At the r²SCAN level, CaNb2O6 (space group #12) shows an average QTAIM atomic volume of Ca of 12.2 Å³, an average QTAIM atomic volume of Nb of 9.5 Å³ and an average QTAIM atomic volume of O of 15.5 Å³.
According to LDA, V (space group Im-3m) (-2% biaxial strain in the (111) plane) has a DOS near EF (about ±0.2 eV) of 1.799 states/eV per atom, an average electron speed at the Fermi level of 3.895 10⁵ m/s, an energy relative to the unstrained structure of 2.314 meV per atom and an average of the two in-plane principal stresses (tension taken as positive) of -1.799 GPa.
At the PET-MAD-S 1.6 (machine-learned potential) level, In2GeSTe2 (space group #156) shows a lowest zone-centre optic mode frequency (negative when imaginary) of 44.25 cm^-1.
At the r2SCAN with HSE06 band edges level, Cl vacancy in matlockite-type SrClF (space group P4/nmm) shows a ZPL (h⁺ capture at q = 0) of 5.53 eV, a reorganization energy for hole capture by the q = 0 defect of 1.11 eV, a mean phonon energy Eph for capture of a hole by the 0 charge state of 26 meV, a HR factor S, lower limit (h⁺ capture, charge state 0) of 43.2, a classical barrier height Eb for nonradiative h⁺ capture at q = 0 of 4.43 eV and a luminescence band maximum for radiative capture of a hole by the defect with charge 0 of 4.42 eV.
At the r2SCAN with HSE06 band edges level, lithium substituting for cadmium in ordered Cd0.5Zn0.5S (space group #26) shows a (+1/0) CTL above the VBM of 0.07 eV, a (+1/0) CTL below the CBM of 2.55 eV, a (0/−1) CTL above the VBM of 0.25 eV and a (0/−1) CTL below the CBM of 2.37 eV.
According to r2SCAN+rVV10 with the gap of HSE06, with independent particles, BeGeAs2 (space group I-42d) has a maximum refractive index over all polarization directions at a wavelength of 1550 nm of 3.33.
According to PET-OMat-S (machine-learned potential), Sn2GeTeSe3 (space group #1) has a volume of 27.9 A^3/atom.
According to r²SCAN, Fe2Si3 (space group #60) has a magnetic moment per atom of 0.00 μ_B/atom.
According to r2SCAN+SOC, AgScGeS3 (space group Pnma) has a magnitude of the valence-band spin splitting of 0.00 meV, a valence-band spin-splitting constant of 0.00 eV Å, a conduction-band spin splitting of 0.00 meV and a conduction-band spin-splitting coefficient α of 0.00 eV Å.
At the r2SCAN+rVV10 level, a film of cubic CrN (100) on perovskite CaSnO3 (010) shows a work of separation W_sep of 2.35 J/m2, a shortest interfacial contact distance of 2.01 Å and an interface dipole of -0.12 eV.
According to r²SCAN, TiVPt2 (space group #123) has an energy above the convex hull of 49 meV per atom, an energy of cohesion of 5.97 eV/atom, a volumetric mass density of 13.69 g/cc, a SOC-corrected formation energy of -0.790 eV/atom and a cohesive energy per atom with spin-orbit coupling (SOC) of 5.68 eV/atom.
According to r2SCAN+rVV10 with HSE06 band edges, selenium on the zinc site in ordered Mg0.5Zn0.5Se (space group #31) has a (+2/+1) CTL above the VBM of 0.27 eV, a (+2/+1) CTL below the CBM of 2.74 eV, a (+1/0) CTL above the VBM of 0.69 eV, a (+1/0) CTL below the CBM of 2.32 eV, a (0/−1) CTL above the VBM of 1.89 eV and a (0/−1) CTL below the CBM of 1.12 eV.
According to r2SCAN+rVV10, against HSE06's band edges, interstitial H in InAlSi2Se4S2 (space group I4/mcm) has an acceptor CTL w.r.t. VBM of 0.83 eV, an ionisation energy of the defect's deepest level with respect to the closer band edge of 0.83 eV and a formation energy of H_i⁺ at the VBM of 1.43 eV.
According to r2SCAN shifted to the HSE06 gap, CaTa2O(P4O13)(P2O7) (space group #12) has a direct absorption onset at α = 1 μm⁻¹ of 5.36 eV, a calculated absorption onset relative to the band gap of 0.51 eV, a direct absorption onset at α = 10 μm⁻¹ of 5.68 eV, a direct contribution to the absorption coefficient at 589 nm of 0.00 per μm and an ideal solar cell efficiency η (thickness L = 0.5 μm, direct absorption) of 0.0 %.
At the HSE06 with r2SCAN's spin-orbit shift level, monolayer GeH stacked on monolayer MgPSe3 shows a calculated band gap of MgPSe3 of 3.039 eV and a calculated band gap of GeH of 1.952 eV.
At the DD-RSH-CAM level, a native zirconium interstitial in Zr3SiO8 (space group #121) (remark: further charges may be stable) shows a (+4/+2) CTL above the VBM of 4.22 eV, a (+4/+2) CTL below the CBM of 2.53 eV, a (+2/+1) CTL above the VBM of 5.58 eV and a (+2/+1) CTL below the CBM of 1.17 eV.
At the r²SCAN level, Sc2Se3 (space group #15) shows a single-axis rms displacement u_rms (Sc, 298 K) of 0.092 Å and a single-axis rms displacement u_rms (Se, 298 K) of 0.093 Å.
According to r²SCAN, Ca2Zn6Si3 (space group #189) has a hyperbolic bandwidth of 0.11 eV and an average interband contribution to Im(ε) in the 800–2500 nm range of 16.
At the r²SCAN level, Sc2RuSi2 (space group C2/m) shows an average energy of a set of vacancies of 2.37 eV.
According to HSE06, Rb3BaBi(P2O7)2 (space group #4) has a calculated VBM–CBM gap of 6.36 eV.
According to r2SCAN+rVV10, AgAlP2Se6 (space group #5) has an EFG tensor eigenvalue Vzz for Ag of -1.77 ×10²¹ V/m², an Ag quadrupolar asymmetry parameter ηQ of 0.31, an EFG tensor eigenvalue Vzz for Al of -0.56 ×10²¹ V/m², an Al quadrupolar asymmetry parameter ηQ of 0.20, an absolute value of the nuclear quadrupole coupling constant of aluminum of 1.98 MHz and a highest Al NQR frequency of 0.589 MHz.
At the r2SCAN+rVV10 with HSE06 band edges level, Ni on Sn's site in Cd2Sn2SbP3 (space group C2) (in the growth that favours it most) shows a formation energy at the VBM for charge state 0 of 2.15 eV, a formation energy at the VBM for charge state -1 of 2.49 eV, a formation energy at the VBM for charge state -2 of 3.29 eV and a formation energy at the VBM for charge state -3 of 4.73 eV.
At the r2SCAN+rVV10 level, In26.8Al13.2O60 glass (remark: a learned potential made the glass; this method failed its lab check; its conductivities tend to be low) shows an Allen-Feldman thermal conductivity at 300 K of 0.777 W m-1 K-1 and a coefficient of thermal diffusivity at 300 K of 0.317 mm²/s.
At the r²SCAN level, TlNi2S2 (space group #139) shows a calculated VBM–CBM gap of 0.00 eV. When it is measured, the band gap is 0 eV (ThCr2Si2-type tetragonal, metallic, no gap).